Measurements on ScOF (P21/c) find a volume of 11.46 Å³/atom (diffraction).
Task: estimate the vdW-DF3-opt2 result for monoclinic ScOF.
Answer: volume 11.4 Å³/atom

Task: estimate the DFT-r2SCAN result for CsGaF3 [P-3m1] (remark: with a line 86% as strong at 293 cm⁻¹).
Answer: strongest Raman line between 120 and 400 cm⁻¹ 141 cm⁻¹

Q: What does r2SCAN+rVV10 give for Cs2WTe4 [P21/m]?
A: The density is 5.30 g/cm³ and the cohesive energy is 3.48 eV/atom.

Task: estimate the r2SCAN, for the best-conducting or the mean polarisation result for Li₅Mg₇Au₄ [No. 215].
Answer: energy of the lowest plasmon for the best-conducting or the mean polarisation 2.79 eV

As measured, unstrained KLiTe (P4/nmm) has a volume of 30.12 Å³/atom (diffraction).
Task: estimate the vdW-DF-cx result for KLiTe [No. 129] (under uniaxial strain of +1% in the [001] direction).
Answer: volume 29.9 Å³/atom

Task: estimate the DFT-r2SCAN result for laurionite (Pb(OH)Cl).
Answer: net magnetic moment 0.00 μB/atom

Task: estimate the PET-OMAD-S (machine-learned potential) result for antiperovskite Ca₃NSb.
Answer: longitudinal speed of sound in a polycrystal 5.858 km/s, transverse speed of sound in a polycrystal 3.736 km/s and elastic Debye temperature 435.4 K

Task: estimate the PET-OMAD-S (machine-learned potential) result for CaPb3 [Pm-3m].
Answer: longitudinal speed of sound in a polycrystal 2.524 km/s, transverse speed of sound in a polycrystal 1.261 km/s and elastic Debye temperature 137.5 K